r2SCAN run on BaAg2PtSi (barium silver platinum silicide) in I4mm finished: volume = 22.1 Å³/atom
r2SCAN run on Cs3Sm(PO4)2 in P-3m1 finished: volume = 18.2 Å³/atom
PET-MAD-S 1.6 (machine-learned potential) run on wurtzite BeO finished: volume = 6.8 Å³/atom [lab value: volume 6.90 Å³/atom (diffraction)]
r2SCAN run on SrV3O7 (strontium vanadium oxide) in Pmmn finished: volume = 13.5 Å³/atom [lab value: volume 13.38 Å³/atom (150 K, diffraction)]
HSE06+D3 run on NbOI2 in C2/m finished: volume = 27.3 Å³/atom
r2SCAN+U run on LaY3Ti4O12 (lanthanum yttrium titanium oxide) in Pm finished: volume = 11.9 Å³/atom
HSE06 run on In3AlAs3N in R3m finished: volume = 23.4 Å³/atom
r2SCAN+rVV10 run on CrSCl in P3m1 finished: volume = 19.7 Å³/atom
r2SCAN run on La-Ni-Pd-Ga compound La2Ni3PdGa2 in P3m1 finished: volume = 18.9 Å³/atom
r2SCAN run on Ca-Rh compound Ca2Rh in Pnma finished: volume = 25.0 Å³/atom
r2SCAN+rVV10 run on W18O49 in P2/m finished: volume = 13.1 Å³/atom [lab value: volume 13.16 Å³/atom (diffraction)]
r2SCAN+SOC run on Rh-Ni-Ag-Al compound Rh2NiAgAl4 in Amm2, at 10 GPa finished: volume = 12.9 Å³/atom
r2SCAN run on OsPS in P21/c finished: volume = 15.2 Å³/atom
r2SCAN+D3(BJ) run on La2PBr2 in P-3m1 finished: volume = 31.4 Å³/atom
r2SCAN run on rock-salt InAs, (001)-plane biaxial strain: +2% finished: volume = 23.7 Å³/atom [lab value: unstrained InAs (F-43m): volume 27.79 Å³/atom (diffraction)]
rVV10 run on NiTe2 in R-3m finished: volume = 26.5 Å³/atom [lab value: NiTe2 (P-3m1): volume 22.94 Å³/atom (diffraction)]